Calculations on Zn on the Ca site (Zn(Ca)) in Zn₂CaAs₂ [No. 164] (at the chemical potential limit most favorable to the defect) with r2SCAN with HSE06 band edges yield a formation energy at the VBM for charge state 0 of 0.57 eV and a formation energy at the VBM for charge state -1 of 1.46 eV.
Calculations on FeZn₂K₃F₉ [No. 12] with r2SCAN+U yield an E_above_hull of 2 meV per atom and a theoretical density of 3.90 g/cm3.
Calculations on the Be 1s core level of ZnBe2S3 [Fdd2] (reference: beryllium, in space group 194) with r²SCAN yield a binding energy relative to the valence band maximum of 111.81 eV, a core-electron binding energy shift (ΔCEBE) of 0.01 eV, an initial-state contribution to the core-level shift of -0.85 eV and a final-state part of the XPS binding energy shift of 0.86 eV.
Calculations on CdCu₂GeTe₂Se₂ [No. 42] with HSE06 yield a theoretical energy gap of 0.61 eV.
Calculations on HfSnSe4 [P2/m] with r2SCAN+rVV10 yield a Bader volume averaged over Hf sites of 13.2 Å³, a Bader volume averaged over Sn sites of 16.6 Å³ and a Bader volume averaged over Se sites of 31.5 Å³.
Calculations on Mo2O3 [R-3c] with r2SCAN+U yield an E_above_hull of 0.0 meV per atom and a theoretical density of 6.62 g/cm3.
With r2SCAN+rVV10, we obtain for CuAg₂SbO₄ [No. 1] (remark: the magnetic order is undecided) a maximum on-site magnetic moment of 0.72 μB, a volume magnetization μ_0M of 0.06 T, an unsigned degree of spin polarisation at E_F of 74 % and an energy change from FM to the most stable non-FM ordering of -2 meV per magnetic atom.
With r²SCAN, we obtain for BeLiNaF₄ [No. 62] an absolute value of eQV_zz/h at the lithium nucleus of 0.041 MHz, a Li NQR frequency ν_NQR (highest line) of 0.021 MHz, an electric field gradient (EFG) V_zz at beryllium nuclei of -0.129 ×10²¹ V/m², a Be-site field-gradient asymmetry parameter of 0.54, an absolute value of eQV_zz/h at the beryllium nucleus of 0.165 MHz and a Be NQR frequency ν_NQR (highest line) of 0.086 MHz.
With r²SCAN, we obtain for Al₆AgTi [No. 123] (constrained to the TiCuAl₆ lattice) an average nearest-neighbor distance of 2.758 Å and an average distance from the Ag site to its 12 nearest neighbors of 2.790 Å.
With r²SCAN, we obtain for ScAl3O6 [Pna21] a theoretical lowest direct bandgap of 5.67 eV.
With r²SCAN, we obtain for Ir₆WV₃ [No. 11] a ΔH_f of -0.48 eV per atom.
With r2SCAN+rVV10, we obtain for Ba₅P₂O₂ [No. 69] a volume of 30.9 Å³ per atom.
Calculations on La2PtAuAl6 [P4mm] with r²SCAN yield a lightness in the CIE L*a*b* color space of 79, a CIE a* of 2, a CIE b* of 3 and a CIE 1976 a,b chroma of 4.
Calculations on the S vacancy (V(S)) in Hg₂MgS₃ [No. 44] (4d (0, 0.16, 0.25), growth limit minimizing the defect's ΔH_f) with r2SCAN+rVV10 with HSE06 band edges yield an E_form (E_F at midgap) of 1.15 eV.
With r2SCAN+rVV10, we obtain for magnesium dinitrate (Mg(NO₃)₂) [No. 164] a number of electrons in occupied 2p states per N atom of 1.8, a mean energy of the filled nitrogen 2p states measured from the valence band edge of -8.42 eV, a number of electrons in occupied 2p states per O atom of 4.6 and a mean energy of the filled oxygen 2p states measured from the valence band edge of -3.70 eV.
With r2SCAN+rVV10, we obtain for MgSb₆ [No. 12] a K_0 of 18 GPa.
With r²SCAN, we obtain for Ba₂La₃Cu₂CmO₁₀ [No. 38] a ΔH_f of -2.86 eV per atom.
Calculations on barium tungsten oxide (BaWO₄) [No. 63] with r2SCAN shifted to the HSE06 gap yield a zero-frequency electronic refractive index of 2.20, an ion-clamped dielectric constant of 4.83, a n(589 nm) of 2.28, a long-wavelength birefringence of 0.121, a birefringence at a wavelength of 589 nm of 0.128 and an Abbe no. of 20. In experiments on BaWO4 (I41/a), the refractive index is 1.84.
With r²SCAN, we obtain for MnNi₂Ge [No. 63] a nearest-neighbour bond length d(Ni–Ge) of 2.34 Å and a nearest-neighbour bond length d(Ni–Mn) of 2.58 Å.
With r2SCAN with HSE06 band edges, we obtain for Zr on Y's site in YAgSe2 [P212121] a PL band width W(300 K) for hole capture by the 0 state of 0.27 eV.
Calculations on Ni₄PtCoW₆ [No. 38] (constrained to the Fe₆CoPtNi₄ lattice) with HSE06 yield a theoretical energy gap of 0.00 eV.
With r²SCAN, we obtain for Sn₂NiLa [No. 63] a thermal pressure coefficient along the a axis at room temperature of 2.8 MPa/K, a thermal pressure coefficient along the b axis at room temperature of 3.1 MPa/K and a thermal pressure slope ∂P_th/∂T along c at room temperature of 2.9 MPa/K.
With r2SCAN+U, we obtain for Nb₄CrCu₈Y₃Sr₈O₃₂ [No. 8] (remark: the magnetic order is undecided) a maximum on-site magnetic moment of 2.52 μB, a volume magnetization μ_0M of 0.05 T and an energy change from FM to the most stable non-FM ordering of -131.2 meV per magnetic atom.
With r2SCAN+rVV10, we obtain for non-crystalline Zn–Si–In–O (33.6 at.% Zn, 6.4 at.% Si, 5.5 at.% In and 54.5 at.% O) (remark: a learned potential made the glass) an average Born effective charge of In of 3.12 e, an average Born effective charge of O of -1.97 e, an average Born effective charge of Si of 3.21 e and an average Born effective charge of Zn of 2.09 e.
Calculations on Ti3CAs [Cmcm] with r²SCAN yield a K_0 of 173 GPa.
With r²SCAN, we obtain for SrLa2O4 [Cmcm] an elastic constant C11 of 196 GPa, an elastic constant C12 of 60.8 GPa, an elastic constant C13 of 48.4 GPa, an elastic constant C22 of 189 GPa, an elastic constant C23 of 81.6 GPa and an elastic constant C33 of 145 GPa.
Calculations on a Fe-on-In substitution (Fe(In)) in ordered InAs₀.₈₇₅P₀.₁₂₅ [No. 216] (16e position (0.62, 0.62, 0.62), grown under conditions most conducive to this defect) with r2SCAN+rVV10 with HSE06 band edges yield a formation energy at the VBM for charge state +1 of 2.70 eV, a formation energy at the VBM for charge state 0 of 1.75 eV and a formation energy at the VBM for charge state -1 of 2.39 eV.
Calculations on a-FeGaP (atomic ratio Fe:Ga:P = 74:5:21) with r²SCAN (remark: a learned potential made the glass; this method failed its lab check) yield a vibrational thermal conductivity κ_vib (300 K) of 0.82 W/m·K.
With r2SCAN with HSE06 band edges, we obtain for an In-on-Cd substitution (In(Cd)) in K₂CdSe₂O₆ [No. 166] (at the chemical potential limit most favorable to the defect) (remark: further charges may be stable) a formation energy at the VBM for charge state +1 of -2.34 eV.
With PBEsol, we obtain for calcium dioxide (CaO₂) [No. 63] ((001) biaxial strain, ε = +1.5%) (remark: without LO-TO splitting) a highest optical phonon frequency at Γ of 888 cm^-1.
With r²SCAN, we obtain for MgB₉N [No. 166] an absolute value of eQV_zz/h at the nitrogen nucleus of 2.28 MHz and a N NQR frequency ν_NQR (highest line) of 1.71 MHz.
Calculations on the Sr vacancy (V(Sr)) in Ga₂SrAs₂ [No. 10] (1a site (0, 0, 0), most favorable growth conditions for the defect) with r2SCAN with HSE06 band edges (remark: further charges may be stable) yield a formation energy at the VBM for charge state -2 of 1.32 eV.